Computed values

At the GGA-PBE level, CdHgZn2S4 in #156 shows a hole effective mass (harmonic mean over directions) of 0.291 m_e, a G_VRH of 21.93 GPa, a VRH-averaged elastic modulus E of 58.49 GPa, an elastic stiffness constant C11 of 85.17 GPa and an elastic stiffness constant C12 of 43.65 GPa.

At the PET-OMAD-S (machine-learned potential) level, hcp Mg (+4.5% (10-10) biaxial strain, out-of-plane dimension fixed) shows a minimum optical phonon frequency ω_min at the Γ point (imaginary modes negative) of 111.6 1/cm.

At the r2SCAN+rVV10 level, RhPtAg2Zn4 in #123 shows a mass per unit volume of 11.15 g/cc, a cohesive energy (E_coh) of 3.45 eV per atom and a D(EF) of 0.218 per eV per atom.

When ZrAg (P4/nmm) is measured, a = 3.471, c = 6.603 Å (B11). According to GGA-PBEsol, γ-CuTi-type ZrAg has a mass per unit volume of 8.530 g/cc, a mean distance to the closest neighbouring atom of 2.877 Å, a lattice constant a of 3.444 Å, a c lattice constant of 6.535 Å and a mean distance between the zirconium site and the 12 closest atoms of 3.112 Å.

In the lab, LiOH (P4/nmm) shows a volume of 9.08 Å³/atom (diffraction). At the optB86b-vdW level, LiOH in #91 shows a volume of 7.8 Å3/atom.

According to HSE06+D3, CsKMg(CO3)2 in #166 has an enthalpy of formation of -2.01 eV per atom.

At the r²SCAN level, Sc3Ru2Ag3Zn4 in #123 shows a shear modulus μ of 46 GPa and a tensile modulus of 122 GPa.

According to GGA-PBEsol, MgSiN2 in #156 has an effective mass of electrons of 0.28 m_e.

At the r²SCAN level, ilmenite-type CaSnO3 shows an enthalpy of formation of -2.49 eV per atom.

At the r²SCAN level, SrIn2O4 in Fd-3m shows a mass per unit volume of 5.96 g/cc and a cohesive energy (E_coh) of 4.75 eV per atom.

According to GGA-PBE, ordered Ge0.375Si0.625 in #160 has a theoretical largest Eg near the Fermi energy of 0.631 eV and a theoretical energy gap between occupied and unoccupied states of 0.631 eV.

According to r2SCAN+rVV10, Sr5(PO4)3Cl in #176 has an enthalpy of formation of -3.23 eV per atom.

At the GGA-PBEsol level, ZrCoAs in F-43m shows a static dielectric constant κ of 26.6.

At the r2SCAN+rVV10 level, CsSiPTe in P21/c shows a total magnetic moment per atom of 0.00 μB/atom.

At the PET-OMat, quasi-harmonic to first order (on a structure that the potential relaxed and DFT didn't) level, Li2UF6 in P321 shows a direction-averaged linear CTE at 300 K (MLIP) of 35.7 10⁻⁶/K, an a-axis CTE at 300 K (MLIP) of 48.6 10⁻⁶/K, a linear thermal expansion coefficient along the b axis at 300 K from a machine-learned potential of 48.6 10⁻⁶/K and a thermal expansion coefficient along the c axis at 300 K from a machine-learned potential of 9.8 10⁻⁶/K.

According to r2SCAN+U+rVV10, RbVWBr6 in #143 has a volume of 33.1 Å3/atom.

According to GW (G₀W₀@PBEsol), CdCN2 in R-3m has a theoretical minimum direct band gap of 3.693 eV.

According to r²SCAN, Ca4Ge3Si2O14 in #150 has a mass per unit volume of 3.78 g/cc, an E_hull (compound itself excluded from the hull) of 72 meV per atom and a cohesive energy (E_coh) of 5.70 eV per atom.

According to HSE, Ba3Hf2ZrO9 in P-3m1 has a volume of 14.6 Å3/atom.

According to r2SCAN+rVV10, MgInBr3 in Cmcm has a theoretical Kane energy parameter of the lowest vertical band-to-band transition of 0.00 eV.

At the r²SCAN level, AcAlO3 in #221 shows a theoretical minimum direct band gap of 4.73 eV.

At the r²SCAN level, Sm2Bi in #189 shows an enthalpy of formation of -0.78 eV per atom.

Measurements on unstrained LaS (NaCl type, Fm-3m) find a resistivity of 30 μΩ cm. According to r²SCAN, rock-salt LaS in #225 (under biaxial strain of -1% in the (001) plane) has a basal-plane ρe-ph at 300 K of 16.52 μΩ cm, a 300 K lattice-scattering resistivity along c of 18.03 μΩ cm, an electron-phonon mass enhancement parameter λ of 0.427 and an average distance an electron travels between collisions at 300 K of 6.908 nm.

According to GGA-PBE, CrPb2 in #180 has an average DOS within approximately ±0.2 eV of the Fermi level of 0.581 states/eV per atom, a near-EF spin polarization of -0.90 % and a max. atomic spin moment ms of 4.012 μB.